Calculated properties

Cs2P2Se6 (Immm) by r²SCAN+rVV10 (remark: without LO-TO splitting) => highest-frequency Γ mode without LO–TO splitting 509 1/cm
chi-WCo3 by DFT (r2SCAN) => a-axis CTE at 300 K 8.7 ×10⁻⁶ K⁻¹, thermal expansion coefficient along the b axis at 300 K 8.7 ×10⁻⁶ K⁻¹, lattice thermal expansion coefficient (1/c)(dc/dT) at 300 K 8.7 ×10⁻⁶ K⁻¹
Ni3RuAl4 (P4/mmm) by DFT (r2SCAN) => unscreened free-carrier plasma energy ħω_p 5.41 eV, minimum Drude plasma frequency over polarization directions 3.72 eV, first (lowest) plasmon energy 20.19 eV, solar energy absorption of an opaque layer 41 %, visible light transmittance of a 10 nm film 31 %, width of the energy range where the principal components of Re ε differ in sign 0.00 eV
Mg3ZnIn2 (Ibam) by DFT (r2SCAN) => unscreened free-carrier plasma energy ħω_p 6.04 eV, minimum Drude plasma frequency over polarization directions 4.76 eV, first (lowest) plasmon energy 11.43 eV, −Re(ε)/Im(ε) at a wavelength of 633 nm 0.56, solar energy absorption of an opaque layer 26 %, visible light transmittance of a 10 nm film 10 %
Ag3AsO4 (R3c), p-type conduction by r²SCAN with spin–orbit coupling (remark: The undoped crystal's own electrons and holes change the coefficient by 10 μV/K or more up to 10¹⁸ per cm³ at 300 K, up to 10²⁰ at 600 K and up to 10²⁰ at 900 K, and the second set's often at heavier doping and lower temperature too. Those values, of which some even have their sign reversed, hang on the gap, and on giving electrons and holes the same relaxation time. r2SCAN usually makes a gap too narrow. HSE06 gives these bands a gap of 1.40 eV) => Seebeck coefficient S at T = 300 K and doping concentration 1e+18 cm⁻³ 691 μV K⁻¹, Seebeck coefficient S at T = 300 K and doping concentration 1e+19 cm⁻³ 506 μV K⁻¹, Seebeck coefficient S at T = 300 K and doping concentration 1e+20 cm⁻³ 310 μV K⁻¹, Seebeck coefficient S at T = 300 K and doping concentration 1e+21 cm⁻³ 127 μV K⁻¹
HfRhZn11 (C2/m) by DFT (r2SCAN) => ε_2^inter(3 eV) 19, ε_2^inter(5 eV) 7.8
Pt2B (Pnnm), (110) surface, ending in Pt over Pt and 2 B by DFT (r2SCAN) => change in distance of the outermost Pt atoms from the slab midplane on relaxation -0.19 Å
Y6O (Pnma) by DFT (r2SCAN) => volume per atom 27.9 Å3/atom
CdGeAsSb (Cc), +2% biaxial strain in the (100) plane by DFT (PBEsol) => unit-cell edge length a 8.683 Å, cell parameter along the b axis 8.877 Å, unit-cell edge length c 7.389 Å, D_calc 5.545 g/cm3, mean NN distance 2.567 Å, minimum first-shell distance around Ge 2.490 Å
Cu (111) on a quartz-structured SiO2 (0001) substrate by r²SCAN+rVV10 => interfacial distance 3.03 Å
BiSbS3 (Pnma) by DD-RSH-CAM with spin-orbit coupling => computed band-gap energy 1.38 eV
Rb3La2ScTe6 (C2/m) by r²SCAN+rVV10 => EFG tensor eigenvalue V_zz for La 2.64 ×10²¹ V/m², EFG asymmetry (La) 0.05, magnitude of the La quadrupole coupling constant 13.2 MHz, highest ν_NQR(La) 2.82 MHz, EFG tensor eigenvalue V_zz for Sc -0.23 ×10²¹ V/m², EFG asymmetry (Sc) 0.57
K3NaU3S8 (R-3m) by r²SCAN+rVV10 => effective valence band density of states (300 K) 6.3e+20 cm^-3, energy separation to the next valence band of the same spin 0.00 eV, depth of the opposite-spin valence-band top below the VBM 1.41 eV
SnO2 (110) on top of AgCd2GaS4 (100) by r²SCAN+rVV10 => work per unit area to separate the interface into two free surfaces 1.08 J/m², minimum distance across the interface d_min 1.92 Å, interfacial dipole 0.23 eV
Cu2CdSiTeS3 (Cm) by HSE06 with spin–orbit coupling => 900 K thermoelectric power (TEP) without doping -545 μV K⁻¹
FeSnF4 (P-1) by r²SCAN+U => d ln μ/d ln V of the magnetic moment μ 0.02, bulk modulus of elasticity 34.5 GPa
TmP (Fm-3m), electrons by r²SCAN with spin–orbit coupling (remark: The undoped crystal's own electrons and holes change the coefficient by 10 μV/K or more up to 10²⁰ per cm³ at 300 K, up to 10²¹ at 600 K and up to 10²¹ at 900 K, and the second set's often at heavier doping and lower temperature too. Those values hang on the overlap, and on giving electrons and holes the same relaxation time. r2SCAN can close a real gap. In the DFT code and without spin-orbit coupling, HSE06 gives these bands no gap) => Seebeck coefficient S at T = 300 K and doping concentration 1e+18 cm⁻³ -5 μV K⁻¹, Seebeck coefficient S at T = 300 K and doping concentration 1e+19 cm⁻³ -5 μV K⁻¹, Seebeck coefficient S at T = 300 K and doping concentration 1e+20 cm⁻³ -6 μV K⁻¹, Seebeck coefficient S at T = 300 K and doping concentration 1e+21 cm⁻³ -13 μV K⁻¹
NaCuCd2F8 (Cmmm) by DFT (r2SCAN) => computed minimum vertical gap between the valence and conduction bands 1.62 eV
Cu4TiPbS4Se2 (Cm) by DFT (r2SCAN) => volume per atom 20.8 Å3/atom
ordered Hf0.5Ti1.5Nb (C2/m) by DFT (r2SCAN) => avg. Bader charge (Hf) 0.35 e, avg. Bader charge (Ti) 0.59 e, avg. Bader charge (Nb) -1.06 e
Rb2Li2PaS4 (C2/m) by r²SCAN+rVV10 => EFG tensor eigenvalue V_zz for Rb -2.40 ×10²¹ V/m², EFG asymmetry (Rb) 0.08, magnitude of the Rb quadrupole coupling constant 7.75 MHz, highest ν_NQR(Rb) 3.88 MHz, EFG tensor eigenvalue V_zz for Li -0.048 ×10²¹ V/m², EFG asymmetry (Li) 0.88
TlIn3P4 (P-43m), temperature: 300 by Boltzmann equation in r²SCAN+rVV10 => average lattice thermal conductivity at 300 K (r2SCAN+rVV10) 21.3 W m-1 K-1, smallest eigenvalue of the κ_L tensor at 300 K (r2SCAN-BTE) 21.28 W m-1 K-1, ratio of maximum to minimum directional lattice thermal conductivity at 300 K from the Boltzmann transport equation with the r2SCAN functional 1.00, average phonon broadening relative to mode frequency at 300 K from the BTE with the r2SCAN functional 0.29 %, wave-like tunneling fraction of the lattice thermal conductivity at 300 K from the Boltzmann transport equation with r2SCAN 0.53 %
Fe3Ni (P4/mmm) by r²SCAN with spin-orbit coupling, self-consistent => self-consistent r2SCAN magnetocrystalline anisotropy constant K -0.39 MJ/m³, E_MCA per magnetic atom (self-consistent r2SCAN+SOC) -0.028 meV
YSe (100) on top of Bi2S3 (100) by r²SCAN+rVV10 => minimum distance across the interface d_min 2.57 Å, interfacial dipole -1.49 eV
Ca5Zn4Ga (P4/mmm) by DFT (r2SCAN) => N_3d(E_F) of Ca in states/(eV·Ca atom) 0.54, N_3d(E_F) of Zn in states/(eV·Zn atom) 0.005, N_4s(E_F) of Ga in states/(eV·Ga atom) 0.037, N_4p(E_F) of Ga in states/(eV·Ga atom) 0.56
MnFe3Ni8 (Fmmm) by PET-OMat-S (machine-learned potential) => volume per atom 11.2 Å3/atom
AlVO4 (P-1), F_O defect, site 2i at 0.25 0.8 0.53 by r²SCAN with HSE06 band edges (remark: further charges may be stable) => full width at half maximum of the emission band at 300 K for hole capture at charge 0 0.73 eV
B2 CoFe (Pm-3m), -2% biaxial strain in the (111) plane by DFT (PBEsol) (remark: without LO-TO splitting) => highest-frequency Γ mode without LO–TO splitting 273 1/cm
Ti4Mn2O (Fd-3m), j: 0.95, double counting: fixed, bands: pbesol, kelvin: 600 by PBEsol+DMFT at 600 K with J = 0.95 eV and a fixed double counting, paramagnetic => E_g (DMFT, paramagnetic) 0.0 eV, DMFT mass enhancement 1.75, DMFT-calculated electronic heat capacity coefficient per f.u. 19.2 mJ/(mol K²), largest long-lived local moment along one axis in paramagnetic DMFT 1.14 μ_B, largest DMFT instantaneous on-site magnetic moment (z component) 2.55 μ_B
BaGe2 (P-3m1) by DFT (r2SCAN) => ε_2^inter(3 eV) 19, ε_2^inter(5 eV) 9.1
β-LiAl (Fd-3m) by BEEF-vdW => E_form -0.17 eV atom⁻¹; vs experiment: formation enthalpy = -48.6 kJ/mol (experimental value quoted from Barin's thermochemical tables)
Ba2NbO4 (I4/mmm), (103) surface, terminated by O over Ba by DFT (r2SCAN) => E_vac − E_F 3.06 eV